First-principles data

Formula  Symmetry  System  Theory  Remark  Result  experiment
LaMg2TaN4  Pmn21, orthorhombic  at 600 K  r2SCAN  -  cubic force at classical thermal amplitudes (% of harmonic) 22; % of heat-carrying phonon scattering from 4ph processes 6; Wigner coherence term as a percentage of total κ_L 7  -
C6H12Cl4Hg2N4  Fddd, orthorhombic  -  r2SCAN+rVV10  -  volume 11.1 Å^3/atom  volume 11.42 Å³/atom (123 K, diffraction)
K2LiCdF6  Fm-3m, cubic  -  r2SCAN  -  bare intraband plasma frequency ħω_p 1.05 eV; lowest plasmon excitation energy 0.71 eV; width of the transparency window above the plasmon 0.16 eV; solar absorptance α_s (opaque) 82 %; daylight transmittance of a 10 nm film 87 %; average interband contribution to Im(ε) in the 800–2500 nm range 2.9  -
aluminium nitride  -  S–Ga defect pair (S_N–Ga_Al)  HSE06  -  donor level (0/1+) above E_v 5.18 eV; donor level (0/1+) below E_c 0.41 eV; acceptor level (1-/0) above E_v 5.29 eV; acceptor level (1-/0) below E_c 0.31 eV  -
LiSc4O5  I4/m, tetragonal  -  r2SCAN+rVV10  -  minimum plasma energy over polarizations 4.55 eV; second-highest principal plasma energy divided by the highest 0.71; flat-surface solar absorptance 24 %; luminous transmittance in daylight (10 nm film) 74 %; plasmonic figure of merit −ε′/ε″ at 633 nm 2.72; R(633 nm) 81 %  -
BaCaPtO3  C2/m, monoclinic  -  r2SCAN  -  conduction-band effective mass 0.44 m0  -
Sn3SbSe6  P21/m, monoclinic  (10-2) facet  r2SCAN+rVV10  -  surface energy σ 0.20 J/m2  -
TiGeO4  P21/c, monoclinic  -  r2SCAN with HSE06 band edges  only lower bounds  p-type Fermi-level pinning energy relative to the valence band maximum 1.11 eV; depth of the n-type pinning level below E_C -0.18 eV  -
MgZn3O4  Pmn21  holes  r2SCAN+SOC  -  Seebeck coefficient at 600 K and a carrier concentration of 1e+18 cm⁻³ 783 μV/K; Seebeck coefficient at 600 K and a carrier concentration of 1e+19 cm⁻³ 585 μV/K; Seebeck coefficient at 600 K and a carrier concentration of 1e+20 cm⁻³ 388 μV/K; Seebeck coefficient at 600 K and a carrier concentration of 1e+21 cm⁻³ 200 μV/K  -
NiIrO4  P2/c  -  r2SCAN+U  -  hole effective mass m_h* at 15° from the (100) normal 2.2 m0; hole effective mass m_h* at 15° from [001] 4.2 m0; hole effective mass along [010] 20 m0  -
BaSrCuSi3  Fmmm, orthorhombic  -  r2SCAN  -  plasma frequency ω_p 1.17 eV; RMS Fermi velocity 2.97 ×10⁵ m/s; ρ_0λ product 116 ×10⁻¹⁶ Ω m²; ħω_p,min 0.91 eV; maximum plasma frequency 1.49 eV; resistivity–mean free path product along the best axis 76.2 ×10⁻¹⁶ Ω m²  -
Ca5MnP4  Cm, monoclinic  at 300 K  r2SCAN  -  phonon thermal conductivity in the a direction inside one 100 nm grain 1.0 W m⁻¹ K⁻¹; single-grain lattice thermal conductivity κ_l (b axis, 100 nm grain) 1.5 W m⁻¹ K⁻¹; phonon thermal conductivity in the c direction inside one 100 nm grain 0.98 W m⁻¹ K⁻¹  -
Lu3InO6  R-3, rhombohedral  (0001) facet  r2SCAN  -  surface energy σ 1.54 J/m2  -
Rb3Ho3HfS8  R-3m  -  r2SCAN+rVV10  -  effective mass of holes in the a–b plane 0.58 m0; hole eff. mass (c direction) 11 m0  -
PuMn2  R-3m, rhombohedral  -  r2SCAN  -  shear modulus of elasticity 49.5 GPa; Young's modulus E 117 GPa; ν 0.18; density 10.8 g/cm3; bulk modulus (K) 60.8 GPa; universal anisotropy index (5G_V/G_R + K_V/K_R − 6) 0.20  PuMn2 (Cu2Mg type, Fd-3m): density 11.95 g/cm³ (X-ray)
SiGe(110) (F-43m) with a CuInSe2(110) (I-42d) overlayer  -  -  HSE06  not checked against measurements  valence band offset of CuInSe2 with respect to SiGe -0.64 eV; conduction band offset of CuInSe2 with respect to SiGe -0.93 eV  -